compound & space group & theory & result & experiment \\
\hline
tetragonal Fe2B & I4/mcm & vdW-DF-cx & spin moment of iron 1.78 μ_B & ordered moment 1.9 μB (tetragonal CuAl2-type, for Fe) \\
awaruite (FeNi3) & - & B3LYP & spin moment of iron 3.47 μ_B; spin moment of nickel 0.96 μ_B & ordered moment 2.97 μB (for Fe, neutron diffraction), ordered moment 0.65 μB (for Ni, neutron diffraction) \\